SnGeS3 (P21/c): calculated and measured properties

Volume: calculated: PBE0 28.23 Å³/atom; r²SCAN+rVV10 24.5 Å³/atom; GGA-PBEsol 23.85 Å³/atom; OFR2 24.64 Å³/atom; AM05 27.48 Å³/atom; r²SCAN+D3 24.73 Å³/atom; vdW-DF-cx 23.71 Å³/atom; r²SCAN 26.71 Å³/atom; MS2 25.85 Å³/atom; r²SCAN+D4 25.45 Å³/atom; GGA-PBE 28.3 Å³/atom; DFT-LDA 22.6 Å³/atom; optB88-vdW 24.99 Å³/atom; HSE 27.81 Å³/atom | experiment: 24.47 Å³/atom (diffraction)
Band gap: calculated: an optimally tuned hybrid with spin-orbit coupling, on the r²SCAN+rVV10 structure 2.47 eV; GGA-PBE 1.62 eV; PBE0 2.74 eV; GGA-PBEsol 1.24 eV; r²SCAN with spin-orbit coupling, on the r²SCAN+rVV10 structure 1.65 eV; MS2 1.88 eV; GW (G0W0@r²SCAN) 2.54 eV; LC-ωPBE, on the r²SCAN+rVV10 structure 6.62 eV; HSE 2.17 eV; optB88-vdW 1.21 eV; DFT-LDA 1.26 eV; r²SCAN 1.67 eV; CAM-B3LYP, on the r²SCAN+rVV10 structure 4.79 eV; r²SCAN, corrected for spin-orbit coupling 1.96 eV | experiment: 2.23 eV
Highest zone-center phonon (calculated without LO-TO splitting): calculated: r²SCAN+rVV10 423 cm⁻¹ | experiment: 432 cm⁻¹ (single crystal, 4.2 K, unpolarised Raman scattering)
Density: calculated: rev-vdW-DF2 3.9 g/cm³; rVV10 3.795 g/cm³; HSE06+D3 4.11 g/cm³; r²SCAN+rVV10 3.9 g/cm³ | experiment: 3.879 g/cm³ (monoclinic, calculated from X-ray cell)